When Fe3Ge (hexagonal DO19, P63/mmc) is measured, the saturation moment per atom is 1.637 μB (5 K, VSM magnetometry). At the r²SCAN level, Fe3Ge [I4/mmm] shows a magnetic moment per atom of 1.9 Bohr magnetons per atom.
At the r2SCAN+rVV10 shifted to the HSE06 gap level, Tl2TbTmS4 [P2/m] shows a refractive index in the long-wavelength limit of 2.59, an ε_∞ of 6.68, a RI at 589 nm of 2.76, a birefringence in the long-wavelength limit of 0.084, an optical anisotropy Δn (589 nm) of 0.105 and a photon energy hν at the 1 per micron onset of direct absorption of 3.28 eV.
At the HLE17 level, NpB6 [P4/mmm] shows a max. atomic spin moment m_s of 4.360 μB.
At the r2SCAN+U level, LiPbWF8 [I-4] shows an electron effective mass m* of 3.20 m0.